Calculated properties

ScRuNiAl in F4̄3m by DFT-PBEsol -> wavenumber of the lowest-lying optical phonon at the Brillouin zone centre (negative if imaginary) 193.8 cm-1
La₂CoSn in R3m, (112̄0) biaxial strain, ε = -0.8% by DFT (r2SCAN) -> wavenumber of the lowest-lying optical phonon at the Brillouin zone centre (negative if imaginary) 80.24 cm-1
PtGeSe in Pca2₁ by DFT-PBEsol -> wavenumber of the lowest-lying optical phonon at the Brillouin zone centre (negative if imaginary) 97.52 cm-1, average lattice thermal conductivity at 300 K 17.34 W/(m K), mean κ_lat of the monoisotopic crystal at T = 300 K 17.82 W/(m K)
Hf4VCN4 in I4mm by MACE-MPA-0 (machine-learned potential) -> wavenumber of the lowest-lying optical phonon at the Brillouin zone centre (negative if imaginary) 74.24 cm-1
ordered AlP₀.₇₅As₀.₂₅ in Amm2, (010) biaxial strain, ε = -1.5% by DFT (r2SCAN) -> wavenumber of the lowest-lying optical phonon at the Brillouin zone centre (negative if imaginary) 91.68 cm-1, average lattice thermal conductivity at 300 K 60.57 W/(m K), mean κ_lat of the monoisotopic crystal at T = 300 K 60.57 W/(m K)
TiPd7 in Fm-3m, +3% biaxial strain in the (001) plane, other dimensions held by EAM (force field) -> wavenumber of the lowest-lying optical phonon at the Brillouin zone centre (negative if imaginary) 53.39 cm-1
cinnabar (mercury sulfide) by r2SCAN+D3(BJ) -> wavenumber of the lowest-lying optical phonon at the Brillouin zone centre (negative if imaginary) 36.32 cm-1
Ti₂Ni₃Al in P4/mmm, in the unit cell of Ti₂Ru₃Al by DFT-PBEsol -> wavenumber of the lowest-lying optical phonon at the Brillouin zone centre (negative if imaginary) 49.55 cm-1
lanthanum oxybromide in P4/nmm by DFT-PBEsol -> wavenumber of the lowest-lying optical phonon at the Brillouin zone centre (negative if imaginary) 92.29 cm-1
CsClI₆ in R3̄m by DFT (r2SCAN) -> wavenumber of the lowest-lying optical phonon at the Brillouin zone centre (negative if imaginary) -67.18 cm-1, average high-frequency dielectric constant 4.311, isotropically averaged refractive index n(λ → ∞) 2.076
SrB₂HfO₆ in R3̄c, in the unit cell of BaB₂HfO₆ by DFT-PBEsol -> wavenumber of the lowest-lying optical phonon at the Brillouin zone centre (negative if imaginary) 36.22 cm-1, average high-frequency dielectric constant 3.318, isotropically averaged refractive index n(λ → ∞) 1.822, birefringence n∥ − n⊥ relative to the optic axis -0.165
ordered LiLuS₀.₅Te₁.₅ in C2 by DFT-PBEsol -> wavenumber of the lowest-lying optical phonon at the Brillouin zone centre (negative if imaginary) 39.64 cm-1, average high-frequency dielectric constant 5.321, isotropically averaged refractive index n(λ → ∞) 2.307
ordered W₀.₅Mo₀.₅S₁.₇₅Se₀.₂₅ in P3m1, biaxially strained by +1.5% in the (0001) plane, cell otherwise fixed by r2SCAN+D3(BJ) -> wavenumber of the lowest-lying optical phonon at the Brillouin zone centre (negative if imaginary) 16.94 cm-1
CaMg₂Hg₂ in I4/mmm, in the unit cell of CaMg₂Au₂ by hybrid DFT (HSE06) -> wavenumber of the lowest-lying optical phonon at the Brillouin zone centre (negative if imaginary) 57.86 cm-1
Mg₂LaInSi in I4mm by DFT-PBEsol -> wavenumber of the lowest-lying optical phonon at the Brillouin zone centre (negative if imaginary) 89.88 cm-1, phonon-induced electrical resistivity parallel to the basal plane at 300 K 56.22 μΩ-cm, c-axis electron-phonon resistivity at 300 K 33.34 μΩ-cm, electron-phonon interaction constant lambda 0.615, mean free path le of conduction electrons at 300 K 4.002 nm
Au₃Ag₂In in P6̄m2, strained +0.75% in shear between [112̄0] and [0001] by DFT (r2SCAN) -> wavenumber of the lowest-lying optical phonon at the Brillouin zone centre (negative if imaginary) 29.53 cm-1
Y2SH4 in R-3m by PET-OMat-S+D3(BJ) (machine-learned potential) -> wavenumber of the lowest-lying optical phonon at the Brillouin zone centre (negative if imaginary) 115.7 cm-1
W₄Mo₂C₃Si₃ in P3m1 by PET-MAD-S 1.6 (machine-learned potential) -> wavenumber of the lowest-lying optical phonon at the Brillouin zone centre (negative if imaginary) 58.81 cm-1
Sc2S in P-3m1, +3.6% uniaxial strain along [1-100] by WC -> wavenumber of the lowest-lying optical phonon at the Brillouin zone centre (negative if imaginary) 177.0 cm-1
ZrSe2 in I-42d by DFT-PBEsol -> wavenumber of the lowest-lying optical phonon at the Brillouin zone centre (negative if imaginary) 47.33 cm-1, average high-frequency dielectric constant 7.028, isotropically averaged refractive index n(λ → ∞) 2.651, birefringence n∥ − n⊥ relative to the optic axis 0.124
Ta₂PtAl₃ in R3̄m by DFT-PBEsol -> wavenumber of the lowest-lying optical phonon at the Brillouin zone centre (negative if imaginary) 89.39 cm-1, phonon-induced electrical resistivity parallel to the basal plane at 300 K 21.94 μΩ-cm, c-axis electron-phonon resistivity at 300 K 16.06 μΩ-cm, electron-phonon interaction constant lambda 0.249, mean free path le of conduction electrons at 300 K 8.482 nm
CaLaIrCu in Amm2 by hybrid DFT (HSE06) -> wavenumber of the lowest-lying optical phonon at the Brillouin zone centre (negative if imaginary) 77.73 cm-1
2H-molybdenum ditelluride, 2 GPa by r2SCAN+rVV10 -> wavenumber of the lowest-lying optical phonon at the Brillouin zone centre (negative if imaginary) 30.11 cm-1, average lattice thermal conductivity at 300 K 19.05 W/(m K), κ_lat ⊥ c at 300 K 26.07 W/(m K), κL,c(300 K) 5.021 W/(m K), mean κ_lat of the monoisotopic crystal at T = 300 K 20.55 W/(m K) [observed: MoTe2 (P63/mmc) at ambient pressure: thermal conductivity = 19 W/(m K) (single crystal, in the basal plane, 300 K, beam-offset TDTR), thermal conductivity = 2.5 W/(m K) (single crystal, along c, 300 K, TDTR)]
Sc3AlN4 in Pm-3m by DFT-PBEsol -> wavenumber of the lowest-lying optical phonon at the Brillouin zone centre (negative if imaginary) 54.42 cm-1